First-principles data

r2SCAN+U gives monoclinic CaMn₃O(PO₄)₃ in P2₁/m, no. 11 a net magnetic moment of 0.60 μB/atom.

DFT (r2SCAN) predicts that hexagonal NdP₃O₉·3H₂O in P-6, no. 174 has a largest Pockels coefficient of 0.87 pm/V, a largest n3r of 3.37 pm/V and a largest n3r over the permittivity along the field of 0.52 pm/V.

DFT (PBEsol) gives GaAlB2N4 in Amm2 a static dielectric constant of 10.5.

DFT (r2SCAN) predicts that hexagonal Hf₃IrCu₂Al₃ in P-62m, no. 189 has a states at the Fermi level of 0.59 per eV per atom.

DFT (r2SCAN) gives cubic RbNpO₃ in Pm-3m, no. 221 a nearest neighbours (Np–O) of 2.15 Å and a nearest neighbours (Rb–O) of 3.05 Å.

SOGGA11 predicts that monoclinic Ru₂PtCuAl₂ in C2, no. 5 has a formation energy of -0.38 eV/atom.

hybrid DFT (HSE06) predicts that monoclinic C₂₃H₁₃NO₂ in P2₁/m, no. 11 has a calculated least direct gap of 2.37 eV and a calculated band gap with spin-orbit coupling of 2.33 eV.

DFT (PBEsol) predicts that monoclinic ZrO2 in P21/c (-3% uniaxial strain along [001]) has a volume of 11.4 Å³/atom. Experiment gives unstrained ZrO2 (P21/c) a volume of 11.72 Å³/atom (diffraction).

DFT (r2SCAN) gives hexagonal Y₃NiAlS₇ in P6₃, no. 173 an isochoric specific heat at 298 K of 0.467 J/(g K).

DFT (r2SCAN) predicts that thortveitite-type In₂Ge₂O₇ in C2/m, no. 12 has a density of 5.64 g/cm³, an energy above competing phases of 12 meV/atom and a cohesive energy of 4.75 eV/atom.

DFT (r2SCAN) predicts that monoclinic Cu₃Au₈ in C2/m, no. 12 has an interband ε2 (3 eV) of 6.9 and an interband ε2 (5 eV) of 4.8.

DFT (r2SCAN) predicts that the tetragonal ordered Ba₀.₅Sr₀.₅TiO₃ (001) surface in P4/mmm, no. 123 has a surface energy of 1.11 J/m2.

HSE06 + spin-orbit coupling gives hole carriers in monoclinic Ba₆TeSe₂S₃ in C2/m, no. 12 a Seebeck coefficient at 600 K (doping 1e+18 per cm³) of 565 μV/K, a Seebeck coefficient at 600 K (doping 1e+19 per cm³) of 368 μV/K, a Seebeck coefficient at 600 K (doping 1e+20 per cm³) of 178 μV/K and a Seebeck coefficient at 600 K (doping 1e+21 per cm³) of 54 μV/K.

r2SCAN+rVV10 predicts that amorphous Sb20Ge16Se64 (remark: a learned potential made the glass) has a density of 4.68 g/cm³.

DFT (r2SCAN) predicts that monoclinic La₆Pt₂C in P2₁/c, no. 14 has a magnetisation of 0.021 T and a spin polarisation at Fermi level of -1 %.

r2SCAN+rVV10 gives orthorhombic Li₂S₂O₆·2H₂O in Pnma, no. 62 a shear modulus of 22.7 GPa, a Young's modulus of 55.4 GPa, a Poisson ratio of 0.22, a density of 2.32 g/cm³, a hydrostatic bulk modulus of 32.6 GPa and a universal anisotropy index of 0.31. When Li2S2O6(H2O)2 (phase not stated) is measured, the density is 2.158 g/cm³.

DFT (r2SCAN) predicts that La12Ni6Ga in Im-3 has a bulk modulus of 40 GPa.

r2SCAN+rVV10 with HSE06 band edges predicts that a hydrogen interstitial defect in monoclinic TlSbP₂Se₆ in P2₁, no. 4 (defect formation energy minimized over growth conditions) (remark: further charges may be stable) has a formation energy with Fermi level at valence band top (charge +3) of 0.98 eV, a formation energy with Fermi level at valence band top (charge +2) of 1.30 eV, a formation energy with Fermi level at valence band top (charge +1) of 0.36 eV and a formation energy with Fermi level at valence band top (charge -1) of 2.35 eV.

DFT (PBEsol) predicts that orthorhombic Li₈AgAuBr₆ in Immm, no. 71 has a hole mass (harmonic mean over directions) of 0.319 m_e.

r2SCAN shifted to the HSE06 gap gives MgTiO3 in I4/mcm a refractive index at long wavelengths of 2.22, an electronic permittivity of 4.94, a refractive index at 589 nm of 2.31, a birefringence at long wavelengths of 0.003, a birefringence at 589 nm of 0.010 and a Abbe number of 19. In experiments on MgTiO3 (geikielite (hexagonal), R-3), the refractive index is 2.19 (mean index).

r2SCAN+rVV10 with HSE06 band edges gives lithium niobate (11−20) covered by titanium nitride (001) an electron barrier of 0.861 eV.

r2SCAN+rVV10 with HSE06 band edges gives R3m barium titanate (11-20) on Fd-3m silicon(110) a valence offset (film less substrate) of -3.15 eV and a conduction offset (film less substrate) of -0.602 eV.

DFT (r2SCAN) predicts that Ca5(PO4)3Br in P63/m has a rms displacement at 298 K (Ca, c) of 0.078 Å, a rms displacement at 298 K (Ca, perpendicular to c) of 0.098 Å, a rms displacement at 298 K (P, c) of 0.073 Å, a rms displacement at 298 K (P, perpendicular to c) of 0.073 Å, a rms displacement at 298 K (O, c) of 0.100 Å and a rms displacement at 298 K (O, perpendicular to c) of 0.106 Å.

DFT (r2SCAN) gives Mg2Cr5C3 in P21/m a formation energy of 0.07 eV/atom.

r2SCAN+rVV10 with HSE06 band edges gives corundum-structured alumina(0001) covered by cobalt aluminide (110) an electron barrier of 5.03 eV.

r2SCAN+rVV10 gives SiAsCl in R3m an energy above hull of 39 meV/atom, a cohesive energy of 3.71 eV/atom and a density of 3.12 g/cm³.

DFT (r2SCAN) predicts that orthorhombic Rb₂O₂H₂SeCl₄ in Cmc2₁, no. 36 has a powder d of 1.58 pm/V, a largest d with pump and harmonic polarised alike of 2.06 pm/V and a Miller ratio of 0.197 pm/V.

DFT (r2SCAN) predicts that trigonal Ca₃Ni₂Cu₂P₄ in P-3m1, no. 164 has an interband ε2 (0.5 eV) of 29, an interband ε2 (0.75 eV) of 12, an interband ε2 (1 eV) of 8.0, an interband ε2 (1.25 eV) of 11, an interband ε2 (1.5 eV) of 12 and an interband ε2 (2 eV) of 9.1.

r2SCAN+rVV10 and r2SCAN predicts that monoclinic Ba₂Zr₃S₈ in C2/m, no. 12 has a strongest infrared line of 136 cm-1, a strongest infrared line's intensity of 1449 km/mol, a total infrared intensity of 8862 km/mol and a highest polar longitudinal frequency of 374 cm-1.

r2SCAN+rVV10 predicts that Pm-3m cobalt aluminide (110) on top of R3c silver thioarsenite (11-20) (remark: this method failed a lab check: work of separation) has a work of separation of 1.74 J/m².

DFT (r2SCAN) gives Mg2HfZn3 in P4/mmm (remark: metallic, and in good metals electrons carry most of the heat) a bulk over shear modulus of 1.62, a longitudinal sound speed of 4.46 km/s, a transverse sound speed of 2.60 km/s, a mean sound speed of 2.88 km/s, a Debye temperature of 332 K and a minimum lattice thermal conductivity of 0.80 W/(m K).

DFT (r2SCAN) predicts that monoclinic Mg₃CuIn in C2/m, no. 12 has a permittivity at 633 nm (ε1) of -9.2 and a permittivity at 633 nm (ε2) of 31.